With rev-vdW-DF2, we obtain for the (001) B1 ScN surface (d_slab = 18.1 Å) (remark: doubtful: it includes the strain energy of another functional's geometry) a γ_surf of 1.50 J/m².

With DFT-r2SCAN, we obtain for U2CN2 (P-3m1) a maximum local moment m_max of 0.89 Bohr magnetons, a volume magnetization μ0M of 0.34 T, an abs((N_↑ − N_↓)/(N_↑ + N_↓)) at EF of 100 % and an energy gain of the FM state over the most stable alternative spin configuration of 46 meV per magnetic atom.

With DFT-r2SCAN, we obtain for Ag2AuIn4Sn2 intermetallic (P-3m1, #164) a magnetic moment per atom of 0.00 μB per atom.

Calculations on Y2GeS (R-3m, #166) (temperature: 300) with PET-OMAD, anharmonic (SCPH), on a structure that the potential relaxed and DFT didn't yield a MLIP-based SCPH lowest static phonon frequency of the superlattice at 300 K of 67 1/cm, a lowest cell-doubling ω_static (SCPH, 300 K, MLIP) of 72 1/cm, a degree of anharmonicity at 300 K with zero-point vibrations included (SCPH, ML potential) of 0.18, a vibrational free energy at 300 K from SCPH with a machine-learned potential of -16.1 meV per atom, a dynamical stabilization temperature (SCPH, machine-learned potential) of 0.0 K and an anharmonicity measure σ^A at 300 K without zero-point motion (SCPH, machine-learned potential) of 0.18.

Calculations on K4Th3O8 (C2/m) with DFT-PBE yield a theoretical min. direct gap of 3.41 eV.

Calculations on LaGdV2O6 (lanthanum gadolinium vanadium oxide) (P4/mmm, #123) with HSE03 (remark: not the ground state) yield a theoretical electronic band gap of 0.00 eV.

Calculations on Sr2TeO (P4/mmm) with DFT-PBEsol yield a crystallographic density Dx of 4.662 g/cm^3, a nearest-neighbor distance averaged over all atoms of 3.047 Å, a mean bond length at the O site for 6-fold coordination of 3.051 Å and a mean bond length at the Te site for 6-fold coordination of 3.051 Å.

With PBEsol+D3(BJ), we obtain for zinc-blende InP (F-43m) (+0.75% biaxial strain in the (111) plane) a strain energy per atom of 1.201 meV per atom and an average in-plane stress (σxx + σyy)/2 (tensile > 0) of 1.085 GPa.

Calculations on Sr2GeP4 (I-42d, #122) with DFT-r2SCAN yield a crystallographic density Dx of 3.55 g/cm^3, an energy above the lowest-energy combination of other phases of 47 meV per atom and an atomisation energy per atom of 3.80 eV per atom.

Calculations on HP-LaPtSn (spin-unpolarized) with DFT-PBE yield a formation energy of -1.07 eV per atom.

With r²SCAN+rVV10, we obtain for La2PbSb4 (lanthanum lead antimonide) (P-4m2, #115) a crystallographic density Dx of 7.11 g/cm^3, an atomisation energy per atom of 4.10 eV per atom and a N(EF) of 0.433 per eV per atom.

With DFT-r2SCAN, we obtain for Co3GaGe2 (cobalt gallium germanide) (P6/mmm, #191) a formation energy of -0.12 eV per atom.

With DFT (LDA), we obtain for HfAg2In (Fm-3m) a K0 of 138 GPa.

Calculations on BeIF (C222_1, #20) with HSE06+D3 yield a theoretical min. direct gap of 5.74 eV and a crystallographic density Dx of 4.22 g/cm^3.

With DFT-r2SCAN, we obtain for Na2ZnH4 (sodium zinc hydride) (Fd-3m, #227) a cell volume per atom of 12.0 Å³/atom.

With rSCAN, we obtain for Sb3AsO6 (P2_1, #4) (remark: doubtful: it includes the strain energy of another functional's geometry) a formation energy of -1.42 eV per atom.

Calculations on SrZn5 intermetallic (P6/mmm, #191) with PBEsol+D3(BJ) yield a DOS within ~0.2 eV of EF of 0.356 states/eV per atom.

Calculations on ZnGeSbP (P222_1, #17) with r²SCAN+rVV10 yield an electron density-of-states effective mass of 0.78 m_0, a smallest principal value of the conduction-band effective mass tensor of 0.25 m_0, an effective electron mass mn* in the direction of largest mass of 0.34 m_0, a vertical energy gap from the conduction band edge to the next band up of 0.01 eV, a hole density-of-states effective mass of 0.74 m_0 and a mh* along the lightest direction of 0.32 m_0.

Calculations on Li2PdSn (Fm-3m) with r²SCAN, for the best-conducting or the mean polarisation yield an Epl of the lowest plasmon mode (best-conducting or average polarization) of 5.83 eV.

Calculations on Li3Al2 intermetallic (R-3m, #166) with DFT-PBE yield a DOS within ~0.2 eV of EF of 0.199 states/eV per atom.

Calculations on Lu2O2S (P-3m1) with DFT-PBE yield a crystallographic density Dx of 8.77 g/cm^3, an energy above the lowest-energy combination of other phases of -82 meV per atom and an atomisation energy per atom of 6.64 eV per atom. As measured, it has a density of 8.9 g/cm³.

With DFT-r2SCAN, we obtain for vacancy-ordered double perovskite Rb2PtCl6 (cell parameters taken from Cs2PtCl6) a GH of 5.54 GPa, a VRH Young's modulus of 13.24 GPa, a C11 of 14.08 GPa, a C12 of 3.79 GPa and a C44 of 5.82 GPa.

Calculations on ZnTe (zinc telluride) with GW (G0W0 from PBEsol) yield a theoretical electronic band gap of 2.24 eV. Experimentally, it has a band gap of 2.26 eV (298 K).

With MS2, we obtain for LaHg2 intermetallic (P6/mmm, #191) a cell volume per atom of 25.6 Å³/atom. When it is measured, the volume is 25.83 Å³/atom (diffraction).